With hybrid DFT (HSE06), we obtain for C11H5AuCl2F5N [P-1, triclinic] a computed E_g (direct) of 3.47 eV, a computed fundamental gap including spin–orbit effects of 3.47 eV and a computed smallest same-k valence-to-conduction gap with SOC of 3.47 eV.

With DFT (r2SCAN), we obtain for In2Ti5N3 [R-3m, rhombohedral] an incompressibility of 166 GPa.

With DFT (r2SCAN), we obtain for Ba6In2O [Fm-3m, cubic] an unscreened plasma energy of the conduction electrons of 2.07 eV, a position of the lowest plasmon resonance of 7.13 eV, a −ε_1/ε_2 at 633 nm of 0.13, a solar absorptance of an opaque sample of 54 %, a visible transmittance T_vis at a film thickness of 10 nm of 45 % and an average interband ε₂ between 800 and 2500 nm of 20.

Calculations on Au7Si [Fm-3m, cubic] with PET-OMat-S (machine-learned potential) yield a lowest zone-center optical phonon frequency (negative if imaginary) of -46.45 cm^-1.

With DFT (r2SCAN), we obtain for ZrVSi [P4/nmm, tetragonal] a Zr-projected ⟨ω_ph⟩ of 183 cm^-1, a V-projected ⟨ω_ph⟩ of 244 cm^-1 and a Si-projected ⟨ω_ph⟩ of 334 cm^-1.

Calculations on epsilon-Ti2N [P42/mnm, tetragonal] (+1.2% biaxial strain parallel to (100)) with DFT (PBEsol) yield a V/N of 12.2 Å³ per atom. In the lab, unstrained Ti2N (P42/mnm) shows a volume of 12.37 Å³/atom (diffraction).

Calculations on CoMnGaO4 [P4122] with r2SCAN+U yield an E_hull of 65 meV per atom and a ρ_calc of 5.71 g cm⁻³.

With diffusion Monte Carlo on cohesion (with LDA's fixed nodes), we obtain for MgBe4CN2 [R-3m, rhombohedral] a diffusion Monte Carlo cohesive energy of 4.86 eV atom⁻¹.

With HSE06+SOC, we obtain for n-type conduction in BaGa2(P2O7)2 [P-1, triclinic] a maximum S²σ/τ at 300 K of 3.0 ×10¹⁰ W/(m K² s), a maximum S²σ/τ at 600 K of 8.2 ×10¹⁰ W/(m K² s) and a maximum S²σ/τ at 900 K of 14 ×10¹⁰ W/(m K² s).

Calculations on RhPd2 [Immm] with DFT (r2SCAN) yield an unscreened plasma energy of the conduction electrons of 6.32 eV, a lowest of the three principal unscreened plasma energies of 6.04 eV, a position of the lowest plasmon resonance of 8.10 eV, a −ε_1/ε_2 at 633 nm of 0.83, a solar absorptance of an opaque sample of 24 % and a visible transmittance T_vis at a film thickness of 10 nm of 16 %.

With PBEsol+DMFT at 600 K with a fixed double counting, we obtain for Mn3Fe [Pmmm, orthorhombic] a magnetic-ion contribution to the states at the poorer edge of the DMFT gap (0 if there is no gap or a wide band sets it) of 0.00 % and a DMFT average long-lived local moment per Mn atom of 3.07 μ_B.

With r2SCAN+rVV10, we obtain for Ba7SbS5 [Cmcm, orthorhombic] a number of interstitial electrons per formula unit of 0.14.